compound & symmetry & case & functional & remark & result & measured \\
\hline
Pb4STe3 & C2/m & - & GFN1-xTB (tight binding) & - & V/N 28.0 Å3/atom & - \\
phosphoryl nitride & P3_2 & - & r2SCAN & - & energy offset between the first and second valence bands 0.05 eV & - \\
tetragonal SnO2 (101) on TiO2 (100) [P4_2/mnm] & - & - & r²SCAN+rVV10 & - & work of separation W_sep 2.75 J/m²; shortest nearest-neighbour distance across the interface 1.99 Å; interface dipole potential 0.00533 eV & - \\
pyrite-type platinum dinitride & - & -0.75% uniaxial strain parallel to [001] & r2SCAN & - & total energy per atom referenced to zero strain 1.249 meV atom⁻¹; σ_uniaxial (tensile > 0) -5.769 GPa & - \\
CaAg2SiSe4 & I222 & F_Se center, under the most favorable growth conditions for the defect & r²SCAN+rVV10 with HSE06 band edges & - & defect formation energy at the valence band maximum (q = +1) 1.42 eV; defect formation energy at the valence band maximum (q = -1) 1.86 eV & - \\
mercury iodide HgI3 & C2 & - & r²SCAN+rVV10 & - & V/N 40.4 Å3/atom & - \\
bismuth scandium rhodium oxide Bi2ScRhO6 & P2_1/c & - & r2SCAN & - & per-atom electron population of the occupied Bi(6s) states 1.8; normalized first moment of the occupied Bi 6s projected density of states about the VBM -9.22 eV; per-atom electron population of the occupied Bi(6p) states 1.3; normalized first moment of the occupied Bi 6p projected density of states about the VBM -4.87 eV; per-atom electron population of the occupied Sc(3d) states 1.2; normalized first moment of the occupied Sc 3d projected density of states about the VBM -4.29 eV & - \\
bismuth magnesium tin oxide Bi2MgSnO6 & R3 & - & HSE06 & - & magnetic moment 0.00 μB/atom & - \\
manganese tungsten selenide Mn2WSe4 & P1 & at T = 300 K & r2SCAN & - & κL along a in a single 100 nm grain 2.0 W/mK; lattice thermal conductivity κL of an individual 100 nm crystallite along the b axis 1.8 W/mK; lattice thermal conductivity along the c axis within a single 100 nm grain 1.5 W/mK & - \\
non-crystalline Al–O–P (21.7 at.% Al, 65.2 at.% O and 13 at.% P) & - & - & r²SCAN+rVV10 & a learned potential made the glass & high-frequency relative permittivity (ε∞) 2.41; ε(0) 5.62 & - \\
MnPd3Zn2 intermetallic & Cmmm & - & r2SCAN & - & ρ × λ (worst axis) 34.4 ×10⁻¹⁶ Ω m² & - \\
Co2ZnIn5 intermetallic & P4_2/m & - & r2SCAN & - & net magnetization 0.074 T; spin polarization at EF 80 % & - \\
strontium iron nitride Sr2FeN2 & P-1 & - & r2SCAN & - & electron effective mass me* (8° off the b-axis) 1.1 m_e; electron effective mass me* at 20° from a 12 m_e & - \\
Ba2Au2In3 intermetallic & C2/m & - & r2SCAN & - & C11 64.1 GPa; C12 40.3 GPa; C13 32.1 GPa; C22 73.9 GPa; C23 35.9 GPa; C33 56.2 GPa & - \\
PtAg4 & C2/m & - & r2SCAN & - & shear modulus μ 36.0 GPa; E 98.8 GPa; Poisson coefficient 0.37; mass density 12.4 g cm⁻³; B 126 GPa; elastic anisotropy (universal index) 1.2 & - \\
FeIrMnGa intermetallic & F-43m & - & PBEsol & - & calculated band gap Eg 0.00 eV & - \\
Sc6Sn2O & - & (0001) film, about 10 Å thick (on the ordered crystal's own axes), with Al for the outermost Sc & HSE06 & - & workfunction 3.97 eV & - \\
barium manganese scandium sulfide BaMnSc2S5 & Amm2 & - & r2SCAN & - & mass density 3.61 g cm⁻³; decomposition energy (negative if stable) 17 meV atom⁻¹; cohesive energy per atom 5.15 eV per atom & - \\
LaY2RhPd2Sn3 & Amm2 & - & r2SCAN & metallic, and in good metals electrons carry most of the heat & B/G 2.44; longitudinal wave velocity 4.37 km s⁻¹; vt 2.25 km s⁻¹; average acoustic velocity 2.52 km s⁻¹; T_Debye 266 K; glass limit of κ_lat 0.62 W/mK & - \\
Mn2Pt4Cu3 intermetallic & C2/m & - & r2SCAN & - & Mn 3d partial density of states at the Fermi level per eV per Mn atom 0.20; Pt 5d partial density of states at the Fermi level per eV per Pt atom 0.35; Cu 3d partial density of states at the Fermi level per eV per Cu atom 0.11 & - \\
HgZn3SeTe3 & Pmm2 & +3.38% shear strain between [100] and [010] & PBEsol & - & lowest ω_opt(Γ) (< 0 if imaginary) 26.84 cm⁻¹ & - \\
magnesium mercury beryllium sulfide MgHgBeS3 & P3m1 & (11-20) surface, 3.9 Å thick layer & r²SCAN+rVV10 & doubtful: it includes the strain energy of another functional's geometry & surface formation energy 0.34 J/m² & - \\
Sr17Ge6N14 & P-1 & - & r²SCAN shifted to the HSE06 gap & - & zero-frequency electronic refractive index 2.83; optical dielectric constant 8.04; real refractive index (589 nm) 2.66; zero-frequency electronic birefringence Δn(0) 0.153; birefringence at 589 nm 0.734; direct optical absorption onset E_onset at 1 μm⁻¹ 0.93 eV & - \\
scandium palladium germanide Sc2Pd3Ge2 & C2/m & - & r2SCAN & - & per-atom electron population of the occupied Ge(4p) states 3.1; Ge 4p-band center vs. EF (occupied states) -3.48 eV & - \\
palladium bismuth telluride Pd3Bi2Te2 & C2/m & - & r2SCAN & - & EFG Vzz (Te) -5.10 ×10²¹ V/m²; asymmetry parameter η of the Te EFG tensor 0.58 & - \\
ErH3 & P-3c1 & (10-10) surface, ending in H over ErH2 & r2SCAN & - & tensile surface stress τ averaged over in-plane directions 0.2 N/m & - \\
palmierite-type barium orthovanadate & - & Fe_V center & r²SCAN with HSE06 band edges & further charges may be stable & ZPL energy for hole capture by the -1 charge state 2.90 eV; dFC (hole capture, initial charge state -1) 1.09 eV; mean phonon energy ħω for hole capture at q = -1 64 meV; HR factor S, lower limit (h⁺ capture, charge state -1) 16.9; classical barrier height Eb for nonradiative h⁺ capture at q = -1 0.75 eV; vertical emission energy for radiative hole capture by the -1 state 1.81 eV & - \\
carborundum & P3m1 & Li_Si center (site 5 of 5), 1 out of 35 & HSE06 & - & calculated ε(lowest unoccupied) − ε(highest occupied) 1.208 eV; total spin moment ms of the cell 3 Bohr magnetons; maximum site-projected spin moment 0.311 Bohr magnetons & - \\
Y2TiIn2 intermetallic & Immm & fixed Y2ScIn2 cell & HSE06 & - & calculated band gap Eg 0.00 eV & - \\
Sr4GeTeBr2 & P2/m & - & r²SCAN+rVV10 & - & calculated minimum direct band gap with spin-orbit coupling 0.22 eV & - \\
C8H7CoN3OS2 & P-1 & - & r²SCAN+rVV10 & - & mean Bader charge on cobalt atoms 1.33 e; mean Bader charge on carbon atoms 0.25 e; mean Bader charge on oxygen atoms -0.72 e; mean Bader charge on nitrogen atoms -1.21 e; mean Bader charge on hydrogen atoms 0.09 e; mean Bader charge on sulfur atoms 0.17 e & - \\
PdGa intermetallic & Pm-3m & - & PBEsol & - & E_form -0.61 eV per atom & PdGa (P213): formation enthalpy -143 kJ/mol (by high-temperature direct synthesis calorimetry) \\